ZnCs₂Te₂ (space group Ibam, orthorhombic) by r2SCAN+rVV10 => magnetization M 0.00 μB/atom
silver pertechnetate (space group I4̄2m, tetragonal) by r2SCAN => D_calc 4.94 g cm⁻³, E_hull (compound itself excluded from the hull) 44 meV per atom, E_coh 4.60 eV per atom
BeFe₇TaHf₃ (space group P3m1, trigonal) by r2SCAN => magnetization M 0.00 μB/atom
delafossite CuScO₂ (space group R3̄m, rhombohedral) by PET-OMat-S (machine-learned potential) => volume 13.1 Å³/atom [measured: volume = 12.75 Å³/atom (diffraction)]
CoB2O4 (space group C2/c), double counting: following, kelvin: 600 by PBEsol+DMFT at 600 K => relative DMFT spectral weight of the magnetic ions at the poorer gap edge (taken as 0 for no gap or a gap set by a wide band) 86 %, site-averaged persistent magnetic moment μ_Co in DMFT 2.9 μB
KCu2S2 (space group Pnma) by r2SCAN+rVV10 => magnetization M 0.00 μB/atom
MnMg₂PBr₃ (space group P3m1, trigonal) by r2SCAN+rVV10 => magnetization M 0.00 μB/atom
H₃PO₂ (space group Cmc2₁, orthorhombic) by r2SCAN+rVV10 => E_f -1.02 eV per atom [measured: H3PO2 (P21212): formation enthalpy = -144.5 kcal/mol, or -1.044 eV/atom (relative to white phosphorus)]
hexagonal barium cobaltite by r2SCAN (remark: the magnetic order is undecided) => min(E_non-FM) − E_FM 3 meV per magnetic atom
PtLa₂Ge (space group P4/mmm, tetragonal) by r2SCAN => magnetization M 0.00 μB/atom
BiSbSe2Te, sheet by PET-MAD-S 1.6+D3(BJ) (machine-learned potential) => E_f -0.22 eV per atom
cesium cobalt trichloride (space group Pm3̄m, cubic) by r2SCAN+U+rVV10 => volume 24.5 Å³/atom [measured: CsCoCl3 (P63/mmc): volume = 27.09 Å³/atom (diffraction)]
SnAg₂Te₂ (space group R3̄m, rhombohedral) by HSE06 => calculated min. direct gap 1.33 eV
L10 ZnPt (space group P4/mmm, tetragonal) by PBEsol => unit-cell edge length a 2.836 Å, unit-cell parameter c 3.470 Å, D_calc 15.50 g cm⁻³, average nearest-neighbor distance 2.652 Å [measured: a = 2.864, c = 3.51 Å (diffraction)]
antifluorite Mg2Ge (space group Fm-3m), on the lattice of Mg2Si by PBE => lowest q = 0 optical phonon frequency ν_opt (minus sign if imaginary) 218.9 1/cm
silver bismuth telluride (space group R3̄m, rhombohedral) by r2SCAN+rVV10 => magnetization M 0.00 μB/atom
Sn₂GeSiO₈ (space group C2, monoclinic) by PBEsol => distance from silicon to the closest atom in its first coordination shell 1.638 Å, maximum first-shell bond length around silicon 1.639 Å
Ba2HgAs2 (space group Ibam) by HSE06 => calculated min. direct gap 1.06 eV
sodium bismuth sulfide (space group R3̄m, rhombohedral) by PBEsol => calculated band gap E_g 1.39 eV [measured: NaBiS2 (alloy, Fm-3m): band gap = 1.4 eV (nanostructure, optical absorption)]
Zr₂NaH₆ (space group P3̄m1, trigonal) by a learned potential, on a structure that the potential relaxed and DFT didn't => equilibrium volume V_0 from ML force field relaxation only (no DFT relaxation) 9.40 Å³/atom, E_f (MLIP energy and geometry, not DFT-relaxed) -0.299 eV per atom, energy relative to competing phases from a machine-learning potential, on a geometry optimized with the potential but not with DFT 164 meV per atom
diamond-cubic Ge (space group Fd-3m), -1.5% biaxial strain in the (001) plane by PBEsol => volume 22.4 Å³/atom [measured: unstrained Ge (Fd-3m): volume = 22.63 Å³/atom (diffraction)]
Pb₂Ni₃PtSi₂ (space group Pm, monoclinic), lattice parameters set to PtNi₃Ge₂Si₂ values by r2SCAN => calculated band gap E_g 0.00 eV
delta-TiH2 (space group Fm-3m), +2% biaxial strain in the (001) plane by PET-MAD-S 1.6 (machine-learned potential) => energy difference ΔE with respect to the unstrained lattice 1.439 meV per atom, average in-plane stress (tensile positive) 1.645 GPa
PdMg₇ (space group C2/m, monoclinic) by r2SCAN => E_f -0.16 eV per atom